Computed values

Al3Zn2La3 in Cmcm, orthorhombic by r2SCAN -> V/N 25 Å3/atom
chalcopyrite In0.5Ga0.5P, P vacancy, optimal growth conditions for forming the defect by r²SCAN with HSE06 band edges -> E_form (E_F at midgap) 2.12 eV
ZnGaInO4 in P2/m, monoclinic, Hf on the In site next to the Zn vacancy, ordered alloy by HSE06 (remark: shallow levels aren't counted) -> lowest stable net charge -1 e
Pb2TlLiBr6 in R3, rhombohedral by r²SCAN+rVV10 -> energy above hull (E_hull) 73 meV atom⁻¹, cohesion energy 3.02 eV atom⁻¹, crystal density 5.47 g/cc, E_form (SOC) -1.041 eV atom⁻¹
trigonal CaMg2N2(10-11)/cubic Si(111) interface, lattice match 2 by r²SCAN+rVV10 with HSE06 band edges -> valence band lineup (CaMg2N2 measured from Si) -0.458 eV, conduction band lineup (CaMg2N2 measured from Si) 1.73 eV
ZnCd2Te3 in Cc, monoclinic by r²SCAN + spin-orbit coupling -> intrinsic thermopower along the most conductive direction at 600 K -638 μV K⁻¹, intrinsic thermopower along the most conductive direction at 900 K -413 μV K⁻¹, undoped Seebeck coefficient along the second-best conducting direction at 600 K -642 μV K⁻¹, undoped Seebeck coefficient along the second-best conducting direction at 900 K -416 μV K⁻¹, intrinsic Seebeck coefficient along the least conductive principal axis at 600 K -630 μV K⁻¹, intrinsic Seebeck coefficient along the least conductive principal axis at 900 K -408 μV K⁻¹
Pt9Rh2Fe in P4/mmm, tetragonal by r2SCAN -> density of states at the Fermi energy including spin-orbit interaction 1.23 per eV per atom, cohesive energy with SOC 5.23 eV atom⁻¹
L12 CrPt3 in Pm-3m, -0.75% biaxial strain in the (001) plane by r²SCAN+SOC -> N(E) within ~0.2 eV of E_F 1.192 states/eV per atom, largest local magnetic moment (spin contribution) 3.189 μB, maximum absolute local orbital moment 0.149 μB; vs expt.: unstrained CrPt3 (Pm-3m): ordered moment 2.88 μB (for Cr, polarized neutron diffraction)
AgPd3Ti2 in P4mm, tetragonal by r2SCAN -> ⟨V_Bader⟩(Ti) 9.9 Å3, ⟨V_Bader⟩(Pd) 18.5 Å3, ⟨V_Bader⟩(Ag) 18.4 Å3
Sn2Co2Sc2C in C2/m, monoclinic by r2SCAN -> bare plasma frequency ω_pl 2.86 eV, Fermi velocity v_F (rms) 2.92 ×10⁵ m/s, bulk resistivity × electron mean free path 19.0 ×10⁻¹⁶ Ω m², lowest free-carrier plasma energy 1.99 eV, max. plasma freq. 3.29 eV, best-axis ρλ 14.7 ×10⁻¹⁶ Ω m²
Mg2Ag5Au5 in C2/m by r2SCAN -> bare plasma frequency ω_pl 6.86 eV, Fermi velocity v_F (rms) 10.9 ×10⁵ m/s, bulk resistivity × electron mean free path 11.9 ×10⁻¹⁶ Ω m², lowest free-carrier plasma energy 6.48 eV, max. plasma freq. 7.08 eV, best-axis ρλ 11.3 ×10⁻¹⁶ Ω m²
tetragonal CaCl2 by r²SCAN+rVV10 -> computed smallest direct band-gap energy E_g,dir 5.88 eV; vs expt.: CaCl2 (Pnnm): band gap 10.5 eV (single crystal, XPS and quantum yield)
cubic InP(110)/cubic Ge(110) interface, lattice match 3 by r²SCAN+rVV10 (remark: this method missed its lab check) -> valence band lineup (InP measured from Ge) -0.86 eV, conduction band lineup (InP measured from Ge) -0.17 eV; vs expt.: the interface of Ge with InP: valence band offset 0.64 eV (Ge's edge is the higher, photoemission), conduction band offset 0.04 eV (Ge's edge is the higher, (110) face, amorphous Ge on InP(110), photoemission)
Ir2Ti2Ca in I4/mmm, tetragonal by r2SCAN -> E_form -0.8 eV atom⁻¹
TiSc5N6 (131) in C2/m, monoclinic, outermost layer TiSc5N6, subsurface TiSc5N6 by r2SCAN -> mean in-plane tensile surface stress 3.1 N/m
YVGe3 in P63/mmc by r2SCAN -> V/N 19 Å3/atom